Computed values

Formula	Space group	Case	Method	Calculated band gap [eV]	observed
MgCrO3	R-3	(10-11) surface, 8.2 Å film	HSE06	1.19	-
MoP2	Cmc21, No. 36	(100) in-plane biaxial strain of +1%	r2SCAN	0.00	unstrained MoP2 (orthorhombic Cmc21): band gap 0 eV (metallic, no gap)